Computed values

| Compound | Symmetry | Case | Method | Remark | Result | lab value |
|---|---|---|---|---|---|---|
| IrTe2/1L ZrS3 junction | - | - | r2SCAN+rVV10 | - | unrelaxed W_sep 0.290 J/m2; interfacial separation d_int 3.424 Å; contact work function 5.170 eV | - |
| rhombohedral La3Rh2Ir7 | R-3m | - | r²SCAN | - | formation energy per atom -0.61 eV per atom | - |
| triclinic C14H14Cl2N2O4 | P-1 | - | r2SCAN+rVV10 | - | n(N 2p) per atom summed over filled states 3.7; mean energy of the filled nitrogen 2p states measured from the valence band edge -5.59 eV; n(Cl 3p) per atom summed over filled states 5.1; mean energy of the filled chlorine 3p states measured from the valence band edge -2.68 eV | - |
| monoclinic Nb6GeC3 | P2_1/m | - | r²SCAN | - | D_calc 7.76 g cm⁻³; decomposition energy (negative if stable) 130 meV atom⁻¹; E_coh 7.04 eV per atom; total DOS at the Fermi energy 0.44 per eV per atom | - |
| monoclinic Ca2Mg3Pt2In | Cm | - | r²SCAN | - | bare intraband plasma frequency ħω_p 4.24 eV; minimum unscreened ħω_p over polarizations 2.98 eV; lowest volume plasmon energy Ep 10.02 eV; plasmonic quality factor −ε1/ε2 at 633 nm 0.89; solar-weighted absorptance of an optically thick sample 34 %; light transmittance τv of a 10 nm layer 40 % | - |
| ScTi2Ga4 | I4/mmm | - | r²SCAN | - | N_3d(EF) of Sc in states/(eV·Sc atom) 0.56; N_3d(EF) of Ti in states/(eV·Ti atom) 1.02; N_4s(EF) of Ga in states/(eV·Ga atom) 0.016; N_4p(EF) of Ga in states/(eV·Ga atom) 0.17 | - |
| Mg3Zr2Ga3 | Pmmm | - | r²SCAN | - | reflectivity for light of wavelength 450 nm 53 %; reflectivity for light of wavelength 550 nm 54 %; reflectivity for light of wavelength 633 nm 52 %; reflectivity for light of wavelength 650 nm 51 % | - |
| scheelite-type SrWO4 | - | H_i center | r2SCAN with HSE06 band edges | - | zero-phonon line for hole capture in charge state -1 4.10 eV; E_rel (h⁺ capture at q = -1) 2.25 eV; luminescence peak if a centre of charge -1 captures a hole radiatively 1.85 eV; free-to-bound emission linewidth at 300 K (hole capture in charge state -1) 0.89 eV | - |
| tetragonal MgWRh2 | P4/mmm | - | r²SCAN | - | Bader volume averaged over Mg sites 5.2 Å³; Bader volume averaged over W sites 13.8 Å³; Bader volume averaged over Rh sites 20.0 Å³ | - |
| monoclinic Cs6Au3ClF2 | C2/m | - | r2SCAN+rVV10 | - | hull distance 81 meV atom⁻¹; E_coh 3.04 eV per atom; D_calc 5.63 g cm⁻³; ΔHf (incl. SOC) -1.414 eV per atom | - |
| triclinic C20H16Br2CuN8S2 | P-1 | - | r2SCAN+rVV10 | - | nearest-neighbour bond length d(C–H) 1.08 Å; nearest-neighbour bond length d(C–N) 1.30 Å; C–C nearest-neighbor distance 1.39 Å; nearest-neighbour bond length d(C–S) 1.71 Å; nearest-neighbour bond length d(Cu–N) 1.97 Å; nearest-neighbour bond length d(Cu–Br) 2.41 Å | - |
| triclinic Ca2Sc4O7 | P-1 | (01-1)-oriented surface | r²SCAN | - | work function Φ 2.71 eV | - |
| trigonal EuAlTeO6 | P312 | - | r²SCAN | - | VBM offset between the two spin channels 0.35 eV; opposite-spin conduction band edge above the CBM 3.44 eV | - |
| LaPtAuGa2 | P4/nmm | - | r²SCAN | - | K0 115 GPa | - |
| monoclinic ordered GeS0.4Se0.4Te0.2 | Cm | (010)-oriented surface, 3.9 Å film | r²SCAN | doubtful: it includes the strain energy of another functional's geometry | surface energy 0.12 J/m2 | - |
| rhombohedral Rb3LiNp3S8 | R-3m | - | r2SCAN+rVV10 | - | electron effective mass 6.10 m_e | - |
| orthorhombic Cs4Ta2S11 | Pca2_1 | - | r2SCAN+rVV10 | - | hull distance 2 meV atom⁻¹; E_coh 4.30 eV per atom; D_calc 4.10 g cm⁻³; ΔHf (incl. SOC) -1.141 eV per atom | - |
| monoclinic WGeSi | C2/c | - | r²SCAN | - | V/N 14.2 A^3/atom | - |
| tetragonal AgInS2 | - | - | MN12-SX | - | computed direct band gap 1.236 eV | band gap 1.87 eV (300 K) |
| trigonal BaBe2(AsO4)2 | P-3m1 | - | r²SCAN | - | average net Bader charge per Ba atom 1.72 e; average net Bader charge per Be atom 1.77 e; average net Bader charge per As atom 2.91 e; average net Bader charge per O atom -1.39 e | - |
| CaRuIrP2 | I-4m2 | - | r²SCAN | - | electric field gradient Vzz at P 3.25 ×10²¹ V/m²; EFG asymmetry parameter η at the P site 0.75 | - |
| orthorhombic Ce2GdPt3Pb3 | Amm2 | - | r²SCAN | - | magnitude of ms(Ce) with SOC 0.90 Bohr magnetons; magnitude of ms(Gd) with SOC 7.05 Bohr magnetons; net spin moment μS from a spin-orbit calculation 9.10 μB per formula unit | - |
| tetragonal BaHfPb2O6 | P4mm | - | MACE-MPA-0 (machine-learned potential) | - | formation energy per atom -2.26 eV per atom | - |
| monoclinic Ba8PdSn2 | C2/m | - | r²SCAN | - | D(EF) 0.65 per eV per atom | - |